{"compound": "Ba7Ag(BO3)6", "space_group": "P-1", "method": "hybrid DFT (HSE06)", "calculated Eg [eV]": 0.4}
{"compound": "K₂RbSc₃Te₆", "space_group": "Cm, #8", "method": "M06", "calculated Eg [eV]": 2.3}
{"compound": "AgPdPt₄", "space_group": "P4/mmm, #123", "method": "DFT (r2SCAN)", "calculated Eg [eV]": 0.0}
{"compound": "I-Cu₂S₄W", "method": "DD-r²SCANH", "calculated Eg [eV]": 2.6, "experiment": "band gap 2.1 eV (powder, diffuse reflectance)"}